We ran r2SCAN meta-GGA on the dysprosium thulium nitride DyTm5N6 (space group C2/m) and found that its volume is 13.8 Å³/atom. When the barium osmium indium oxide Ba2OsInO6 (space group Fm-3m) is calculated with r2SCAN meta-GGA (remark: not the ground state), the formation energy is -2.22 eV/atom. When interstitial H in CaLu2O4 (space group Pnma) (in the growth that favours it most) is calculated with r2SCAN with HSE06 band edges (remark: further charges may be stable), the formation energy with Fermi level at valence band top (charge +1) is -1.68 eV and the formation energy with Fermi level at valence band top (charge -1) is 4.93 eV. We ran r2SCAN meta-GGA on the lithium gallium fluoride Li5GaF8 (space group P4332) and found that its shear modulus is 29 GPa and its Young's modulus is 75 GPa. When Rb2Sb2STe3 (space group P1) is calculated with PET-OMAD-S (machine-learned potential), the volume is 38.4 Å³/atom. We ran r2SCAN+rVV10 on Ba3Pt2Sb4 (space group C2/m) and found that its interband ε2 (3 eV) is 13 and its interband ε2 (5 eV) is 6.8. We ran DFT (PBEsol) on Ba3Y (space group Pmm2) and found that its electron-phonon coupling constant λ is 0.529 and its electrons' mean free path at 300 K is 2.436 nm. We ran r2SCAN-L on a neutral strontium-on-lead antisite (Sr_{Pb}) in strontium lead telluride Sr3PbTe4 (space group P4/mmm) (32-site supercell, all Δμ = 0 relative to the elemental phases) (remark: doubtful: it includes the strain energy of another functional's geometry) and found that its formation energy is -2.87 eV. When intermetallic ScPd6Pb (space group P4/mmm) is calculated with r2SCAN meta-GGA, the states at the Fermi level per eV per atom of its element (Sc 3d) is 0.18, the states at the Fermi level per eV per atom of its element (Pd 4d) is 0.21, the states at the Fermi level per eV per atom of its element (Pb 6s) is 0.028 and the states at the Fermi level per eV per atom of its element (Pb 6p) is 0.25. We ran r2SCAN+SOC on the nickel platinum oxide NiPtO4 (space group P-3m1) (uniaxially strained by -3% along [0001], zero transverse strain) and found that its hole mass (harmonic mean over directions) is 2.489 m_e. When the AuZn/AlGaN2 (0001) interface is calculated with r2SCAN meta-GGA, the interface energy is 0.96 J/m². When hole carriers in Ga5AgSe4S4 (space group P-42m) is calculated with HSE06 with spin–orbit coupling, the highest power factor over relaxation time (300 K) is 18 ×10¹⁰ W/(m K² s), the highest power factor over relaxation time (600 K) is 35 ×10¹⁰ W/(m K² s) and the highest power factor over relaxation time (900 K) is 52 ×10¹⁰ W/(m K² s). We ran r2SCAN meta-GGA on intermetallic TaNb12Sn3 (space group Pmmm) and found that its elastic constant (C44) is 55.8 GPa, its elastic constant (C55) is 51.8 GPa and its elastic constant (C66) is 61.7 GPa. When the manganese titanium vanadium selenide MnTiVSe4 (space group Cm) is calculated with r2SCAN meta-GGA, the distance to the next valence band of its spin is 0.07 eV. When Cl on O's site in Sr2GeO4 (space group Fddd) is calculated with r2SCAN with HSE06 band edges, the transition level above valence band (+1/-1) is 4.03 eV and the transition level below conduction band (+1/-1) is 1.20 eV. We ran r2SCAN+rVV10 on B2 TiTc (100)/cubic SrS (100) and found that its shortest distance across is 2.66 Å and its interface dipole is 2.12 eV. We ran r2SCAN meta-GGA on intermetallic Sr2CaPd (space group Pnma) and found that its root-mean-square Fermi velocity is 3.47 10⁵ m/s, its plasma frequency along a is 2.39 eV, its plasma frequency along b is 1.81 eV and its plasma frequency along c is 2.57 eV. We ran r2SCAN+rVV10 on Bi (space group C2/m) and found that its bulk modulus is 40 GPa. Experimentally, Bi (R-3m) has a bulk modulus of 31.6 GPa. We ran HSE06 hybrid DFT on intermetallic Nb3Mo (space group Immm) and found that its volume is 17.1 Å³/atom. When rhombohedral RbTbS2 (10-14)/hexagonal WSe2 (0001) is calculated with r2SCAN+rVV10, the work of separation is 0.329 J/m², the shortest distance across is 3.49 Å and the interface dipole is -0.288 eV. When BiTlPo2 (space group R-3m) is calculated with r2SCAN+rVV10 (remark: without LO-TO splitting), the highest zone-center phonon frequency is 98 cm-1. We ran r2SCAN meta-GGA on Np2O2Se (space group P-3m1) and found that its electron mass (in the ab plane) is 1.2 m_e and its electron mass (along c) is 3.4 m_e. We ran DFT-LDA on Al3InSbAs3 (space group P3m1) (ε_biax = +3% in the (10-10) plane) (remark: doubtful: the gap is so narrow that the bands may be crossed or inverted) and found that its calculated band gap is 0.04 eV. We ran r2SCAN+U on the cesium silver plutonium chloride Cs2AgPuCl6 (space group Fm-3m) and found that its site moments (Pu) is 4.70 μB. We ran r2SCAN+rVV10 on the gallium aluminum telluride GaAl2Te3 (space group C2/m) and found that its electrons per atom (filled shells, Te 5p) is 4.3 and its band centre from the valence band top (filled shells, Te 5p) is -2.72 eV. We ran rev-vdW-DF2 on intermetallic YPd5Al4 (space group P4/mmm) (+1.5% axial strain in the [100] direction) (remark: doubtful) and found that its density of states within about 0.2 eV of the Fermi level is 0.402 states/eV per atom. We ran r2SCAN meta-GGA on intermetallic Sr3Au4Al4 (space group Immm) and found that its plasma frequency is 3.90 eV, its rms Fermi velocity is 5.75 ×10⁵ m/s, its resistivity times mean free path is 20.8 ×10⁻¹⁶ Ω m², its lowest plasma frequency is 3.62 eV, its highest plasma frequency is 4.12 eV and its resistivity times mean free path along best axis is 19.0 ×10⁻¹⁶ Ω m². We ran r2SCAN+rVV10 on C18H14F6N2 (space group P21/c) and found that its mean Bader charge (C) is 0.32 e, its mean Bader charge (H) is 0.07 e, its mean Bader charge (N) is -1.29 e and its mean Bader charge (F) is -0.68 e. We ran DFT (PBEsol) on intermetallic Nb2Ta2AlGa (space group P-3m1) (2/2 superlattice) and found that its volume is 16.6 Å³/atom. When an ordered Hf0.5Zr0.5Be2(0001) slab (space group P6/mmm) is calculated with DFT (PBEsol), the surface energy is 2.38 J/m2. When chalcopyrite CdGeAs2 is calculated with HSE06 hybrid DFT, the calculated least direct gap is 0.52 eV. Experimentally, it has a band gap of 0.57 eV. When Al2IrNiFe2Mn2 (space group P-4m2) is calculated with r2SCAN with spin–orbit coupling, the orbital moments (spins along b, Ni) is 0.024 μB, the orbital moments (spins along b, Ir) is 0.012 μB and the orbital moments (spins along a, Ni) is 0.026 μB.